crystal, space group, theory, result, lab value
SO2, "Ama2, No. 40", HSE06+BSE, binding energy of the lowest direct exciton 2.138 eV; energy of the lowest bright exciton 4.143 eV; refractive index at 589 nm with excitons 1.943, "SO2 (Aea2): refractive index 1.48 (film, at 670 nm, 85 K, two-angle laser interferometry)"
NaFeCmWO6, "P21, No. 4", r2SCAN+U, energy above hull 0.0 meV/atom; density 8.37 g/cm³; net moment 0.00 μB per formula unit, -
Rh6GaAl5, "Cmmm, No. 65", r²SCAN, calculated band gap 0.00 eV, -
YNi4Ga6, "P-6m2, No. 187", r²SCAN, nearest neighbours (Ni–Ga) 2.39 Å; nearest neighbours (Y–Ga) 3.05 Å, -